Calculated properties

## Ge5Te4S (Imm2, no. 44), free holes
r2SCAN + spin-orbit coupling results
remark: The undoped crystal's own electrons and holes change the coefficient by 10 μV/K or more up to 10¹⁹ per cm³ at 600 K and up to 10¹⁹ at 900 K, and the second set's often at heavier doping and lower temperature too. Those values hang on the gap, and on giving electrons and holes the same relaxation time. r2SCAN usually makes a gap too narrow. HSE06 gives these bands a gap of 0.47 eV
highest power factor over relaxation time (with a coefficient of at least 100 microvolt per K, 300 K): 7.1 ×10¹⁰ W/(m K² s)

## Ag4(SO4)Se (P213)
DD-r2SCANH with spin-orbit coupling results
calculated band gap: 1.27 eV

## SrPbAlTaO6 (F-43m, no. 216)
vdW-DF2 results
formation energy: -3.01 eV per atom

## Y2PdSi (Amm2)
DFT-PBEsol results
lowest optical phonon at the zone centre (negative if imaginary): 111.6 cm⁻¹
electron-phonon coupling constant λ: 0.277
electrons' mean free path at 300 K: 5.274 nm

## HgAlSBr (P3m1), on the lattice of HgAlSCl
PET-MAD-S 1.6+D3(BJ) (machine-learned potential) results
lowest optical phonon at the zone centre (negative if imaginary): 22.91 cm⁻¹

## AlPOSe3 (P1, no. 1)
DFT-r2SCAN results
volume: 24.3 Å³ per atom

## Na2MoBr6 (R-3, no. 148)
r2SCAN+U+rVV10 results
hole mass (in the ab plane): 2.7 m_e
hole mass (along c): 2.0 m_e

## Co24Al5 (I-43m)
DFT-r2SCAN results
volume: 11.3 Å³ per atom

## CsAuO (I4/mmm)
r2SCAN+rVV10 results
mean phonon frequency (Cs): 67 cm-1
mean phonon frequency (Au): 95 cm-1
mean phonon frequency (O): 409 cm-1

## Ce3Si2S8I (C2/c, no. 15)
DFT-r2SCAN results
sizes of spin moments (with spin-orbit coupling, Ce): 0.98 μB
net spin moment (with spin-orbit coupling): 1.98 μB per formula unit

## Sr2MgAu2 (C2/m)
DFT-r2SCAN results
mean Bader basin volume (Sr): 22.3 Å³
mean Bader basin volume (Mg): 9.6 Å³
mean Bader basin volume (Au): 43.5 Å³

## CoRh2 (Immm, no. 71), double counting: fixed, bands: pbesol, kelvin: 600
PBEsol+DMFT at 600 K with a fixed double counting, paramagnetic results
paramagnet's gap by DMFT: 0.0 eV
mass enhancement by DMFT: 1.80
electronic heat capacity coefficient γ by DMFT, per formula unit: 23.0 mJ/(mol K²)
paramagnet's largest lasting local moment along one axis by DMFT: 0.90 μB
largest instantaneous local moment along one axis by DMFT: 1.72 μB

## Ba2B5O9(OH) (P21/c, no. 14)
r2SCAN shifted to the HSE06 gap results
refractive index at long wavelengths: 1.64
electronic permittivity: 2.68
refractive index at 589 nm: 1.65
birefringence at long wavelengths: 0.043
birefringence at 589 nm: 0.045
Abbe number: 75

## Sc3MgGa2 (P4/mmm, no. 123)
DFT-r2SCAN results
bulk modulus: 70 GPa

## ErNbO4 (C2/c), at 300 K
DFT-r2SCAN results
lattice thermal conductivity (a): 5.6 W/(m K)
lattice thermal conductivity (b): 4.2 W/(m K)
lattice thermal conductivity (c): 5.4 W/(m K)

## Hf2Zr2Mo3Mn5 (R-3m, no. 166)
DFT-r2SCAN results
bulk modulus: 121 GPa

## La2Pd5Pt5 (Pmmm, no. 47)
DFT-r2SCAN results
elastic constant (C44): 59.8 GPa
elastic constant (C55): 54.5 GPa
elastic constant (C66): 63.3 GPa

## MgCdHg2Se4 (R3m), R3m order with 30% unlike pairs
DFT-r2SCAN results
energy relative to the R3m order with 20% unlike pairs: 0.407 meV/atom

## Na2AlGaS4 (I-42m, no. 121)
vdW-DF-C09 results
lowest optical phonon at the zone centre (negative if imaginary): 85.59 cm⁻¹

## Pt3Sn(111) on B-ended TiB2(0001) (aluminium diboride structure)
r2SCAN+rVV10 results
spacing: 2.09 Å

## Pt2CuAu (R-3m, no. 166)
DFT-r2SCAN results
resistivity times mean free path along worst axis: 13.2 ×10⁻¹⁶ Ω m²

## AgRhSe2 (R-3m)
DFT-r2SCAN results
elastic constant (C11): 112 GPa
elastic constant (C12): 45.6 GPa
elastic constant (C13): 59.3 GPa
elastic constant (C33): 214 GPa
elastic constant (C44): 5.2 GPa
elastic constant (C14): 0.0 GPa

## YCuSe2 (C2/m, no. 12), vacant selenium site (VSe), site 4i at 0.38 0 0.71
r2SCAN with HSE06 band edges results
remark: further charges may be stable
zero phonon line (electron capture at charge +2): 1.07 eV
relaxation energy (electron capture at charge +2): 0.44 eV
mean phonon energy (electron capture at charge +2): 15 meV
lower bound on the Huang Rhys factor (electron capture at charge +2): 29.2
classical barrier to nonradiative capture (electron capture at charge +2): 0.23 eV
emission peak if radiative (electron capture at charge +2): 0.63 eV

## post-perovskite MgGeO3, +1% biaxial strain in the (100) plane
DFT-PBEsol results
volume: 9.4 Å³ per atom
experiment: unstrained MgGeO3 (C2/c): volume = 10.88 Å³/atom (293 K, diffraction)